First-principles data

crystal & space group & case & method & remark & result & experimental value \\
\hline
tetragonal OsGa$_{3}$ & P4$_{2}$/mnm & - & r2SCAN meta-GGA & - & isochoric heat capacity C$_{V}$ at T = 50 K 30.0 J/(mol K); isochoric heat capacity C$_{V}$ at T = 100 K 64.4 J/(mol K); isochoric heat capacity C$_{V}$ at T = 200 K 87.6 J/(mol K); isochoric heat capacity C$_{V}$ at T = 298 K 94.0 J/(mol K); isochoric heat capacity C$_{V}$ at T = 600 K 98.4 J/(mol K); isochoric heat capacity C$_{V}$ at T = 1000 K 99.2 J/(mol K) & - \\
MnP-type iron monoarsenide (FeAs) & Pnma & (001) facet, 11.8 Å film & PBEsol+DMFT & not the ground state & Sommerfeld coefficient 21.38 mJ/(mol K²) & - \\
Sc5Co2Au & I4/mcm & - & r2SCAN meta-GGA & - & energy above the ground-state hull 60 meV/atom; crystal binding energy relative to isolated atoms 4.48 eV atom⁻¹; Fermi-level density of states 0.63 per eV per atom; γ$_{band}$ 11.76 mJ/(mol K²); crystal density 5.93 g/cm3; energy of formation including the spin-orbit interaction -0.374 eV atom⁻¹ & - \\
hexagonal Ti$_{5}$Al$_{4}$ & P6$_{3}$/mcm & on the lattice of Zr5Al4 & PBEsol+DMFT & - & Sommerfeld coefficient 44.649 mJ/(mol K²) & - \\
AgAl:Zn (5 Zn_Al per 10 Al sites) & - & - & r2SCAN meta-GGA & - & relative volume change upon formation from the pure elements -0.135 %; formation enthalpy ΔH$_{f}$ -0.00163 eV/atom; energy relative to competing phases 0.026 eV/atom & - \\
TaNb2Sn & P42/mmc & - & r2SCAN meta-GGA & - & energy above the ground-state hull 0.0 meV/atom; crystal binding energy relative to isolated atoms 6.20 eV atom⁻¹; Fermi-level density of states 1.07 per eV per atom; γ$_{band}$ 10.12 mJ/(mol K²); crystal density 10.83 g/cm3; energy of formation including the spin-orbit interaction -0.186 eV atom⁻¹ & - \\
orthorhombic PdAuRe$_{2}$N$_{4}$ & Pmma & - & r2SCAN, harmonic & - & ratio of the frequencies just above and just below the lowest phonon gap in r2SCAN (1 for a gapless spectrum) 1.88; r2SCAN-calculated energy of zero-point motion 77.5 meV/atom; phonon entropy at 298 K calculated with r2SCAN 145.6 J/(mol K) & - \\
MgSn2O5 & Cmcm & - & r2SCAN meta-GGA & - & phonon entropy at 50 K 7.2 J/(mol K); phonon entropy at 100 K 31.2 J/(mol K); phonon entropy at 200 K 91.2 J/(mol K); phonon entropy at 298 K 144.0 J/(mol K); phonon entropy at 600 K 262.4 J/(mol K); phonon entropy at 1000 K 359.2 J/(mol K) & - \\
tetragonal YCoSi & I4/mmm & - & r2SCAN meta-GGA & - & crystal binding energy relative to isolated atoms 5.17 eV atom⁻¹; Fermi-level density of states 0.35 per eV per atom; γ$_{band}$ 2.49 mJ/(mol K²); crystal density 5.46 g/cm3 & - \\
Nb2ZnC & P63/mmc & - & PBEsol+DMFT & - & Sommerfeld coefficient 3.032 mJ/(mol K²) & - \\
monoclinic RhTi$_{2}$S$_{4}$ & C2/m & - & r2SCAN meta-GGA & - & energy above the ground-state hull 13 meV/atom; crystal binding energy relative to isolated atoms 5.13 eV atom⁻¹; Fermi-level density of states 0.53 per eV per atom; γ$_{band}$ 8.75 mJ/(mol K²); crystal density 4.69 g/cm3 & - \\
RuGe & Pm-3m & - & r2SCAN meta-GGA & - & average linear CTE at 300 K 10.11 10⁻⁶/K; average Grüneisen parameter at 300 K 2.453; C$_{p}$(300 K) 48.16 J/(mol K); standard entropy at 298.15 K 61.54 J/(mol K) & - \\
tetragonal MoCo$_{8}$ & I4/mmm & - & PBEsol+DMFT & - & Sommerfeld coefficient 71.577 mJ/(mol K²) & - \\
perovskite LiNiH$_{3}$ & - & - & PBEsol+DMFT & - & Sommerfeld coefficient 1.845 mJ/(mol K²) & - \\
hexagonal WMnIr$_{6}$ & P$\bar{6}$m2 & - & r2SCAN meta-GGA & - & energy above the ground-state hull 0.0 meV/atom; crystal binding energy relative to isolated atoms 7.05 eV atom⁻¹; Fermi-level density of states 0.53 per eV per atom; γ$_{band}$ 9.92 mJ/(mol K²); crystal density 20.31 g/cm3; energy of formation including the spin-orbit interaction -0.306 eV atom⁻¹ & - \\
cubic NbRuCoAl & F$\bar{4}$3m & - & PBEsol+DMFT & - & Sommerfeld coefficient 20.740 mJ/(mol K²) & - \\
monoclinic Fe$_{3}$Ir$_{2}$ & C2/m & - & r2SCAN meta-GGA & - & energy above the ground-state hull 99 meV/atom; crystal binding energy relative to isolated atoms 5.74 eV atom⁻¹; Fermi-level density of states 0.61 per eV per atom; γ$_{band}$ 7.15 mJ/(mol K²); crystal density 14.09 g/cm3; energy of formation including the spin-orbit interaction -0.087 eV atom⁻¹ & - \\
CsTl2Pb & P21/m & - & r2SCAN meta-GGA & - & energy above the ground-state hull 30 meV/atom; crystal binding energy relative to isolated atoms 2.09 eV atom⁻¹; Fermi-level density of states 0.52 per eV per atom; γ$_{band}$ 4.88 mJ/(mol K²); crystal density 8.03 g/cm3; energy of formation including the spin-orbit interaction -0.224 eV atom⁻¹ & - \\
orthorhombic Ru$_{6}$Cd$_{5}$P & Immm & at 20 GPa & PBEsol+DMFT & - & Sommerfeld coefficient 48.61 mJ/(mol K²) & - \\
hexagonal Mg$_{3}$N$_{2}$ (trimagnesium dinitride) & P6$_{3}$/mmc & - & PET-OMAD-S (machine-learned potential) & - & lowest q = 0 optical phonon frequency ν$_{opt}$ (minus sign if imaginary) 136.2 cm^-1; average linear CTE at 300 K 7.778 10⁻⁶/K; basal-plane linear expansion coefficient α$_{⊥}$ at 300 K 8.393 10⁻⁶/K; c-axis coefficient of thermal expansion (CTE) at 300 K 6.548 10⁻⁶/K; average Grüneisen parameter at 300 K 1.041; C$_{p}$(300 K) 95.25 J/(mol K) & Mg3N2 (Ia-3): linear thermal expansion coefficient 11.4 10⁻⁶/K (film, 100 nm, 300 to 900 K, X-ray diffraction), heat capacity 105 J/(mol K) (298 K) \\
ScTa2Ru & Immm & (010) surface, 4.5 Å film & PBEsol+DMFT & - & Sommerfeld coefficient 12.816 mJ/(mol K²) & - \\
melt-quenched amorphous (La$_{2}$O$_{3}$)$_{0.303}$(TiO$_{2}$)$_{0.485}$(Ta$_{2}$O$_{5}$)$_{0.212}$ & - & - & r2SCAN+rVV10 & a learned potential made the glass & S$_{vib}$ at T = 300 K 2.57 k_B per atom; ZPVE 65.8 meV/atom & - \\
Zr4Ir2Co & R-3m & +1% biaxial strain in the (0001) plane & PBEsol+DMFT & - & Sommerfeld coefficient 24.731 mJ/(mol K²) & - \\
ZrZnIn2 & P4/mmm & - & r2SCAN meta-GGA & - & energy above the ground-state hull 7 meV/atom; crystal binding energy relative to isolated atoms 3.34 eV atom⁻¹; Fermi-level density of states 0.25 per eV per atom; γ$_{band}$ 2.36 mJ/(mol K²); crystal density 8.02 g/cm3 & - \\